First-principles data

## Mg4VPAs6 (space group Cm)
OFR2 results
calculated band gap: 0.00 eV

## Y2In2GaN5 (space group No. 166)
LDA (VWN) results
calculated band gap: 1.19 eV

## HfMo2O8 (space group P-3m1)
HSE06+D3 results
calculated band gap: 4.88 eV

## LaHCl2 (space group P63/mmc)
HSE06 results
calculated band gap: 5.69 eV

## RhCo3 (space group No. 44)
HSE06 results
calculated band gap: 0.00 eV

## La4Pd3Rh (space group P-1), -2% biaxial strain in the (001) plane
HSE06 results
calculated band gap: 0.00 eV

## YGaI2Cl2 (space group No. 2), under biaxial strain of +1% in the (001) plane
DD-r2SCANH results
calculated band gap: 3.46 eV

## Fe2Ni5Al (space group No. 139)
r²SCAN results
calculated band gap: 0.00 eV

## Zr3Ti2Ir3 (space group P63/mcm)
GGA-PBEsol results
calculated band gap: 0.00 eV

## Mn2NbB4 (space group No. 71)
r²SCAN results
calculated band gap: 0.00 eV

## Mn2Fe4CoNi5 (space group No. 25)
r²SCAN results
calculated band gap: 0.00 eV

## InB4P4Sb (space group No. 160)
GGA-PBEsol results
calculated band gap: 0.00 eV

## ScMoO2(10-10) slab (space group No. 166), thickness t = 3.5 Å
HSE06 results
calculated band gap: 0.00 eV

## Pt2Al3 (space group No. 164), uniaxial [0001] strain of -2.4%
LDA results
calculated band gap: 0.00 eV

## AcAmZr2O7 (space group No. 74)
HSE06 results
calculated band gap: 3.21 eV

## NaMn11Ge11O32(CO4) (space group No. 1)
HSE06 results
calculated band gap: 2.01 eV

## Sc4SSe3Te2 (space group No. 160)
TASK results
calculated band gap: 1.26 eV

## Th3Cu4P4O2 (space group No. 139)
HSE06 results
calculated band gap: 0.00 eV

## Co2Cu (space group No. 164)
r²SCAN results
calculated band gap: 0.00 eV

## alpha-lutetium disilicate
HSE06 results
calculated band gap: 6.36 eV
experimental value: Lu2Si2O7 (C2/m): optical gap = 7.15 eV (10 K, exciton peak in synchrotron VUV luminescence excitation)

## α-caesium lead chloride, after r2SCAN+rVV10 structural relaxation
G₀W₀@HSE06 results
calculated band gap: 3.94 eV

## Pb2ZnWO6 (space group Fm-3m)
HSE12s results
calculated band gap: 3.78 eV

## NaRh2GeAs (space group No. 107)
HSE06 results
calculated band gap: 0.00 eV

## RbNaAgP (space group No. 11)
HSE06 results
calculated band gap: 1.52 eV

## MgCdZn4S6 (space group No. 156)
DD-r2SCANH results
calculated band gap: 3.51 eV

## TlAc3O6 (space group No. 36)
HSE06 results
calculated band gap: 2.93 eV

## C7H5Br2NO2 (space group No. 2), under 2 GPa pressure
r2SCAN+D3(BJ) results
calculated band gap: 2.76 eV

## Sc3AlN4 (space group Pmmn)
r2SCANh results
remark: doubtful
calculated band gap: 1.20 eV

## ordered Na0.5Li1.5Si3 (space group No. 62)
HSE06 results
calculated band gap: 0.47 eV

## LiBiIn2O6 (space group No. 146)
HSE06 results
calculated band gap: 2.44 eV

## M'-yttrium orthotantalate, at the r²SCAN equilibrium geometry
LAK results
calculated band gap: 4.77 eV
experimental value: optical gap = 5.1 eV (at an unstated temperature, from absorption and luminescence, on a powder)

## WRu5Si4 (space group No. 123)
HSE06 results
calculated band gap: 0.00 eV